crystal; symmetry; system; theory; V/N [A^3/atom]; expt.
WAlO4; C2/m; under biaxial strain of +1% in the (100) plane; DFT (r2SCAN); 10.0; unstrained WAlO4 (C2/m): volume 9.78 Å³/atom (diffraction)
HfTaGaC; P-3m1; -; PET-MAD-S 1.6 (machine-learned potential); 15.2; -